Calculated properties

| Crystal | Symmetry | Case | Theory | Cell volume per atom [Å^3/atom] | experiment |
|---|---|---|---|---|---|
| oldhamite (CaS) | - | - | DFT (r2SCAN) | 23.1 | volume = 23.03 Å³/atom (diffraction) |
| CrB3 | R-3m | - | DFT (r2SCAN) | 8.2 | - |
| La2AsN | P4/mmm, #123 | - | DFT (r2SCAN) | 24.7 | - |
| HfZr3BN3 | Pm-3m | - | DFT (r2SCAN) | 12.5 | - |
| Ag2AuAl | I4/mmm, #139 | - | DFT (r2SCAN) | 16.6 | - |
| Cu6SnSb | Fm-3m | - | DFT-PBEsol | 14.0 | - |
| Pt5Ge | P-1, #2 | - | hybrid DFT (HSE06) | 15.2 | - |
| BeAl2C2 | I-42d, #122 | - | DFT (r2SCAN) | 10.0 | - |
| K2GaCl4F | P4/mmm, #123 | - | r2SCAN+rVV10 | 24.6 | - |
| KAu11Ga20 | P4/mmm | - | r2SCAN+rVV10 | 19.1 | - |
| In2GaSbN4 | Amm2, #38 | - | r2SCAN-L | 14.9 | - |
| Ba5Cu2In | I4/mcm | - | DFT (r2SCAN) | 40.1 | - |
| Sr5Mg24Ge18 | Cmmm, #65 | - | DFT (r2SCAN) | 23.0 | - |
| CoZn2Al6 | P-62m, #189 | - | DFT (r2SCAN) | 14.7 | - |
| Sr6IrO | P-31m, #162 | under uniaxial strain of +1.6% in the [0001] direction | DFT-PBEsol | 38.8 | - |
| L12 FePd3 | - | spin-restricted | rSCAN | 13.9 | - |
| NaBa2CsCl6 | R3 | - | PET-MAD-S 1.6+D3(BJ) (machine-learned potential) | 35.8 | - |
| Ca3Mg2Pd4 | C2/m | - | DFT (r2SCAN) | 22.1 | - |
| Ba9Cd4Sb8Te | Pmc21, #26 | - | r2SCAN+rVV10 | 37.2 | - |
| MgTlO6I | P312, #149 | - | r2SCAN+rVV10 | 12.0 | - |
| Nb2CrFe2Ru | C2/m, #12 | - | DFT-PBEsol | 13.3 | - |
| NaLa12Sn2VO24 | R-3 | - | DFT (r2SCAN) | 16.8 | - |
| Cu2Ti3O7 | P-1, #2 | - | r2SCAN+U | 12.3 | - |
| Sr2Pd2Pt | C2/c, #15 | - | DFT (r2SCAN) | 23.0 | - |
| Ga6ON5 | P3m1, #156 | - | DFT (r2SCAN) | 11.7 | - |
| YFBr2 | P63/mmc, #194 | - | rVV10 | 24.0 | - |
| Lu4CSeS | Imma, #74 | - | PET-MAD-S 1.6 (machine-learned potential) | 21.8 | - |
| Au4Zn2Ga | Cmcm, #63 | - | DFT (r2SCAN) | 16.8 | - |
| GdNbO4 | C2/c, #15 | - | DFT-PBEsol | 12.4 | - |
| RbYZnS3 | Cmcm | - | r2SCAN+rVV10 | 25.2 | - |
| BeCuGaS3 | Cm | - | SevenNet-0+D3(BJ) (machine-learned potential) | 16.8 | - |
| Nb3Mn | Cmcm, #63 | - | DFT (r2SCAN) | 16.8 | - |